compound  space group  measured  functional  V spin magnetic moment ms [μB]
GaV4S8  F-43m  GaV4S8 (R3m): ordered moment 0.3 μB (for V, the larger of two sites' moments, at 1.5 K, by neutron diffraction, on a powder)  AM05  0.09